First-principles data

We ran r2SCAN meta-GGA on tetragonal InPt2SbTi2 in I-42d and found that its mean Ti on-site force constant is 148 N/m, its mean Pt on-site force constant is 196 N/m, its mean In on-site force constant is 164 N/m and its mean Sb on-site force constant is 192 N/m.
We ran PET-OMat-S (machine-learned potential) on rhombohedral Ga3N4Y in R3m and found that its wavenumber of the lowest-lying optical phonon at the Brillouin zone centre (negative if imaginary) is 61.33 1/cm.
We ran r2SCAN meta-GGA on monoclinic MoPt6V in C2/m and found that its ρλ along the worst axis is 20.7 ×10⁻¹⁶ Ω m².
When niobium substituting for hafnium in t-hafnia is calculated with HSE06 hybrid DFT, the E_ZPL (hole capture, initial charge 0) is 3.84 eV, the Franck–Condon relaxation energy on hole trapping by the 0 charge state is 1.10 eV, the mean phonon energy of the q → q + 1 hole-capture transition with q = 0 is 67 meV, the Huang–Rhys factor S (lower bound, hole capture, q = 0) is 16.3, the classical nonradiative hole-trapping barrier (defect charge 0 before capture) is 1.71 eV and the free-to-bound emission peak (radiative hole capture, initial q = 0) is 2.74 eV.
We ran r²SCAN shifted to the HSE06 gap on Nb2CoIrSn2 in Pm and found that its theoretical onset–gap separation (E_onset − E_gap) is 0.39 eV, its E_onset (direct absorption, α = 10/μm) is 2.11 eV, its linear absorption coefficient (direct transitions, 589 nm) is 9.9 per μm and its ideal solar cell efficiency η (thickness L = 0.5 μm, direct absorption) is 22.2 %.
When monoclinic Al2Si4W3 in C2 is calculated with r2SCAN meta-GGA, the root-mean-square band velocity at E_F is 3.29 10⁵ m/s, the a-axis plasma energy ħω_p is 2.08 eV, the plasma frequency along the b axis is 2.37 eV and the plasma energy along the c direction is 3.68 eV.
We ran HSE06 hybrid DFT on Cu substituting for Pt (site 3 of 3) in RhPt5 in P4/mmm (1 in 45) and found that its substitutional energy is -0.52 eV.
When a substitutional antimony dopant in diamond-cubic germanium is calculated with HSE06 hybrid DFT (remark: shallow levels aren't counted), the sole stable charge state q is 1 e.
We ran DFT (PBEsol) on RbGaBrCl2 in P1 and found that its ΔE_f is -1.47 eV per atom.
When monoclinic nickel tantalate in C2/m is calculated with LC-ωPBE, the maximum local spin moment is 1.765 μ_B. In experiments on NiTa2O6 (P42/mnm), the ordered moment is 1.93 μB (for Ni, at 2 K, by neutron diffraction, on a powder).
When rhombohedral Fe6Ga in R-3m is calculated with r2SCAN meta-GGA, the modulus of rigidity (G) is 71 GPa and the elastic modulus is 188 GPa.
We ran r2SCAN meta-GGA on hexagonal close-packed lutetium and found that its ρλ along the worst axis is 19.0 ×10⁻¹⁶ Ω m² and its current spin polarisation P is -2 %.